Compound  Symmetry  Case  measured  Functional  Bulk modulus [GPa]
AlAgLi₂  F4̄3m  -  -  DFT-PBEsol  56
B4 magnesium oxide  -  -  MgO (Fm-3m): bulk modulus = 163 GPa (300 K, adiabatic)  PET-OMAD-S (machine-learned potential)  115
SnOsTaLi  F4̄3m  -  -  DFT-r2SCAN  188
Dy2O2Te  I4/mmm  -  -  r2SCAN+rVV10  92
Ga₂CuLa  Cmcm  -  -  r2SCAN+rVV10  87
Fe₃CaO₅  Cmcm  -  -  r2SCAN+U  170
half-Heusler SnInLi  F4̄3m  -  -  PET-OMAD-S (machine-learned potential)  38
BaAl2TeI6  P1  -  -  r2SCAN+rVV10  12
AlIn₂As₂Sb  I4̄m2  -  -  DFT-PBEsol  54
defect chalcopyrite zinc thiogallate  I4̄  -  -  PET-OMAD-S (machine-learned potential)  46
CuHfGe  I4/mmm  -  -  DFT-r2SCAN  148
BaZnTl  P63/mmc  -  -  DFT-r2SCAN  29
Sn₂CuAu  P3̄m1  -  -  SevenNet-0 (machine-learned potential)  75
α-tin  -  -  bulk modulus = 42.5 GPa (semiconducting form)  DFT-PBEsol  42
NiIr₃  P6̄m2  -  -  DFT-PBEsol  343
HfTaZr₂N₄  P6̄m2  -  -  DFT-PBEsol  290
La5DyAl2  Amm2  -  -  DFT-PBEsol  44
MgZnSe2  R-3m  -3.6% uniaxial strain along [0001]  -  DFT-PBEsol  79
cubic lutetium dihydride  -  -  -  DFT-PBEsol  98
Co2ZrSi2  I4/mmm  at 20 GPa  -  PET-OMAD-S (machine-learned potential)  269
Ge₅As₄  C2/m  -  -  DFT-r2SCAN  24
NiRuBeSi  F-43m  -  -  DFT-r2SCAN  243
wurtzite boron phosphide  P6₃mc  -  BP (zinc blende, F-43m): bulk modulus = 173 GPa (elastic measurements)  DFT-PBEsol  169
Mg₃Gd  Fm3̄m  -  -  DFT-PBE  38